First-principles data

SrCuNb2O6F (No. 119) by hybrid DFT (HSE06) => theoretical bandgap energy 1.33 eV
CuMnSc2O5 (P-6m2) by r2SCAN+U => theoretical bandgap energy 1.25 eV
RbAgYBr6 (C2) by hybrid DFT (HSE06) => theoretical bandgap energy 1.20 eV
HfSnO4 (No. 65) by sX-LDA => theoretical bandgap energy 4.32 eV
AmZrO3 (No. 62) by hybrid DFT (HSE06) => theoretical bandgap energy 1.46 eV
BaHfN2 (No. 129) by G0W0 with spin-orbit coupling => theoretical bandgap energy 2.42 eV [observed: band gap 2.17 eV (polycrystal, optical absorption edge)]
NaFe2Mo3O12 (No. 2) by hybrid DFT (HSE06) => theoretical bandgap energy 1.15 eV
HfV2Mn (No. 71) by r2SCAN+rVV10 => theoretical bandgap energy 0.00 eV
KBOC (No. 160) by r2SCANh => theoretical bandgap energy 6.89 eV
Nb7Ru (I4/mmm), (100) surface, 6.9 Å film by HSE12s => theoretical bandgap energy 0.00 eV
V2ReS6 (No. 8), at the lattice parameters of Ta2ReS6 by HSE06+D3(BJ) => theoretical bandgap energy 0.00 eV
hexaborane(10) (No. 36) by hybrid DFT (HSE06) => theoretical bandgap energy 4.77 eV
CoPO4 (Pca21) by hybrid DFT (HSE06) => theoretical bandgap energy 3.03 eV
Hf3CoPt2Ge3 (Amm2) by DFT (PBEsol) => theoretical bandgap energy 0.00 eV
Pd3P4S2 (P21/c) by hybrid DFT (HSE06) => theoretical bandgap energy 1.65 eV
In2AlAs2P (No. 8) by DFT (r2SCAN) => theoretical bandgap energy 1.13 eV
NbAsP (No. 129), at the lattice parameters of HfAsP by HSE03 => theoretical bandgap energy 0.00 eV
wurtzite AlN (P63mc) by hybrid DFT (HSE06) => theoretical bandgap energy 5.65 eV [observed: band gap 6.2 eV (2H, direct)]
Ba9SrTi10O30 (P4) by HSEsol => theoretical bandgap energy 3.34 eV
(NS2)7(NTeS)(AsF6)8 (Cm) by hybrid DFT (HSE06) => theoretical bandgap energy 2.06 eV
Cd2AsBr (Pmc21) by r2SCAN+rVV10 => theoretical bandgap energy 1.28 eV
NaPuCO5 (P63/mmc), +3.6% biaxial strain in the (11-20) plane, other dimensions held by PBE0 => theoretical bandgap energy 5.22 eV
C12H7N2O7Pr (No. 9) by hybrid DFT (HSE06) (remark: 4f levels left out) => theoretical bandgap energy 3.04 eV
CsLiAu2F8 (Imm2) by HISS+SOC => theoretical bandgap energy 5.35 eV
La5AgTi2O7S5 (No. 62) by hybrid DFT (HSE06) => theoretical bandgap energy 2.71 eV [observed: band gap 2.2 eV]
CoNiAu2Cu2In2 (Pmmm), 2 + 2 superlattice by hybrid DFT (HSE06) (remark: not the ground state) => theoretical bandgap energy 0.00 eV
CuGa3As2Se2 (P-4m2) by DD-r2SCANH with spin-orbit coupling => theoretical bandgap energy 0.76 eV
ordered Cd0.5Hg0.5Te (No. 160) by r2SCANh => theoretical bandgap energy 0.57 eV
Ca3MgB8O16 (No. 4) by DFT (r2SCAN) => theoretical bandgap energy 7.30 eV
NaSbSe2 (R-3m), +1.5% biaxial strain in the (11-20) plane by GLLB-SC => theoretical bandgap energy 1.35 eV [observed: unstrained NaSbSe2 (Fm-3m): band gap 1.3 eV (298 K, approximate)]
C24H22ClNO3 (No. 1) by hybrid DFT (HSE06) => theoretical bandgap energy 3.57 eV
InPO4·H2O (No. 2) by hybrid DFT (HSE06) => theoretical bandgap energy 5.53 eV